r²SCAN run on Ba₂CuZnSb₂F₁₄ (C2/c, #15) finished: magnetic moment = 0.1 μB per atom
HISS run on nickel germanide (Ni₇Ge) (P6̄m2, #187) (remark: doubtful: the cell isn't fully relaxed) finished: magnetic moment = 0.8 μB per atom
r2SCAN+rVV10 run on tantalum tin arsenide (Ta₂SnAs₃) (Cm, #8) finished: magnetic moment = 0.0 μB per atom
PBEsol+SOC run on nickel zirconium oxide (NiZrO₃) (R3̄, #148) finished: magnetic moment = 0.4 μB per atom
r²SCAN run on ordered FeGa₀.₅Al₀.₅ (I4/mmm, #139) finished: magnetic moment = 0.0 μB per atom
LDA run on Co2B (I4/mcm), spins alternating (001) planes finished: magnetic moment = 0.0 μB per atom; vs experiment: Co2B (I4/mcm): saturation moment per atom = 0.5222 μB (single crystal, easy-axis spontaneous magnetization from Arrott-Belov plots)
r²SCAN run on Au₂MnGeS₄ (I4̄, #82), same cell size and shape as Ag₂MnGeS₄ finished: magnetic moment = 0.0 μB per atom
rev-vdW-DF2 run on calcium zirconium borate (R3̄, #148) finished: magnetic moment = 0.0 μB per atom
r²SCAN run on CoNi₄Be₈ intermetallic (R3̄m, #166) (remark: the magnetic order is undecided) finished: magnetic moment = 0.0 μB per atom
HSE06 run on calcium lanthanum rhodium oxide (CaLa₂RhO₆) (R3̄, #148), (0001)-plane biaxial strain: -2.25% finished: magnetic moment = 0.1 μB per atom
r²SCAN run on lanthanum actinium antimonide (LaAcSb₂) (R3̄m, #166) finished: magnetic moment = 0.0 μB per atom
r2SCAN+U run on silver copper gold oxide (Ag₃Cu₈AuO₆) (P1̄, #2) finished: magnetic moment = 0.0 μB per atom
r²SCAN run on GdThAu₂ intermetallic (Pmn2₁, #31) finished: magnetic moment = 0.0 μB per atom
r²SCAN run on Ca₂ScRu₂ intermetallic (I4/mmm, #139) (remark: the magnetic order is undecided) finished: magnetic moment = 0.0 μB per atom
r2SCAN+rVV10 run on indium uranium oxide (In₂UO₆) (Pbcn, #60) finished: magnetic moment = 0.0 μB per atom
r²SCAN run on Be₃ZnGe₄As₈ (P4̄, #81) finished: magnetic moment = 0.0 μB per atom
r²SCAN run on CoAlB (I-4m2) finished: magnetic moment = 0.0 μB per atom
r²SCAN run on CaCo₅Zn₇ intermetallic (Imm2, #44) finished: magnetic moment = 0.5 μB per atom
r²SCAN run on BaSc2O4 (Pnma) finished: magnetic moment = 0.0 μB per atom
SCAN run on CaSiTeO₆ (P312, #149) finished: magnetic moment = 0.0 μB per atom
r²SCAN run on iron cobalt silicide (Fe₂CoSi) (Pmmm, #47) finished: magnetic moment = 1.4 μB per atom; vs experiment: Fe2CoSi (F-43m): saturation moment per atom = 1.3 μB (polycrystal, 1.8 K, SQUID magnetometry)
r²SCAN run on barium manganese hafnium oxide (Ba₄Mn₂Hf₂O₁₁) (P4₂/mmc, #131) finished: magnetic moment = 0.0 μB per atom
r2SCAN+rVV10 run on cerium gold antimonide (Ce₃Au₃Sb₄) (I4̄3d, #220) finished: magnetic moment = 0.1 μB per atom
r²SCAN run on CuNi4InSe8 (F-43m) finished: magnetic moment = 0.3 μB per atom
r²SCAN run on Th2PuN5 (C2/c) finished: magnetic moment = 0.0 μB per atom
r2SCAN+U run on GdYBi₂₂Cu₈O₄₈ (P1, #1) (remark: the magnetic order is undecided) finished: magnetic moment = 0.1 μB per atom
r2SCAN+U run on potassium neptunium plutonium oxide (K₄NpPu₃O₁₂) (C2/m, #12) finished: magnetic moment = 0.0 μB per atom
HSEsol run on BeAlGeN₃ (P2₁, #4) finished: magnetic moment = 0.0 μB per atom
r2SCAN+rVV10 run on spinel magnesium gallate finished: magnetic moment = 0.0 μB per atom
r2SCAN+U run on iron rhodium oxide (FeRh₁₅O₂₄) (P1, #1) finished: magnetic moment = 0.0 μB per atom
PBEsol run on niobium vanadium fluoride (NbVF₆) (Fm3̄m, #225) (remark: not the ground state) finished: magnetic moment = 0.2 μB per atom
r²SCAN run on K2RhOs3O12 (R-3m) finished: magnetic moment = 0.0 μB per atom